Simulation summary

| Compound | Symmetry | Case | experiment | Method | Result |
|---|---|---|---|---|---|
| calcium metagermanate perovskite | Pnma | - | a = 5.269, b = 7.445, c = 5.261 Å (diffraction, on the paper's own axes) | revPBE | unit-cell edge length a 5.410 Å; b lattice parameter 7.599 Å; unit cell dimension c 5.363 Å |
| S2SeTeZr2 | P3m1 | +1% (0001) biaxial strain | - | r2SCAN+D3(BJ) | unit-cell edge length a 3.802 Å; unit cell dimension c 12.33 Å; density 4.876 g cm⁻³; average nearest-neighbour interatomic distance 2.667 Å; minimum distance from Zr to its nearest neighbors 2.593 Å; maximum first-shell bond length around zirconium 2.898 Å |
| Se5SnSr2 | P2_12_12 | - | a = 12.028, b = 16.541, c = 8.611 Å (293 K, diffraction, on the paper's own axes) | revPBE | unit-cell edge length a 12.342 Å; b lattice parameter 17.065 Å; unit cell dimension c 8.880 Å |
| delta-yttrium sulfide | - | - | - | B3LYP | unit-cell edge length a 10.278 Å; b lattice parameter 4.084 Å; unit cell dimension c 17.885 Å; crystallographic angle β 98.60 deg |
| delta-AuSn | P63/mmc | - | a = 4.322, c = 5.523 Å (NiAs-type hexagonal, literature experimental structure), density = 11.74 g/cm³ (δ, NiAs type) | r2SCAN | unit-cell edge length a 4.361 Å; unit cell dimension c 5.587 Å; density 11.40 g cm⁻³; average nearest-neighbour interatomic distance 2.836 Å; minimum distance from Au to its nearest neighbors 2.793 Å; maximum first-shell bond length around gold 2.879 Å |
| BeCu2GeSe3Te | Cm | - | - | r2SCAN | unit-cell edge length a 7.846 Å; b lattice parameter 7.732 Å; unit cell dimension c 6.922 Å; density 5.508 g cm⁻³; average nearest-neighbour interatomic distance 2.346 Å; average distance between Be and its 4 nearest neighbours 2.328 Å |
| Pt2Se6Zr | C2/m | +1.2% (001) biaxial strain | - | HSE06+D3 | unit-cell edge length a 14.22 Å; b lattice parameter 3.765 Å; unit cell dimension c 8.081 Å; density 7.623 g cm⁻³; average nearest-neighbour interatomic distance 2.525 Å; minimum distance from Pt to its nearest neighbors 2.464 Å |
| hafnium germanate | I4_1/a | - | a = 4.862 Å (scheelite, X-ray diffraction) | r2SCAN0 | unit-cell edge length a 4.829 Å; unit cell dimension c 10.451 Å |
| Cl6IrLiNa2 | R3 | Cd incorporated on the Na sublattice (site 1 of 2), 1 out of 8 | - | r2SCAN | unit-cell edge length a 6.459 Å; unit cell dimension c 19.67 Å; average nearest-neighbor distance at the 6-coordinate dopant site 2.769 Å; relative variation of the volume per atom -0.042 % |
| BiS2Sb3Te4 | Pm | - | - | HSE06+D3 | unit-cell edge length a 7.405 Å; b lattice parameter 4.167 Å; unit cell dimension c 10.35 Å; density 6.132 g cm⁻³; average nearest-neighbour interatomic distance 2.780 Å; conventional-cell β 103.0 deg |
| cubic lanthanum oxide | - | - | a = 11.4 Å (powder) | AM05 | unit-cell edge length a 11.295 Å |
| GaNNb3 | Cmcm | - | - | r2SCAN | unit-cell edge length a 3.301 Å; b lattice parameter 10.56 Å; unit cell dimension c 8.327 Å; density 8.293 g cm⁻³; average nearest-neighbour interatomic distance 2.270 Å |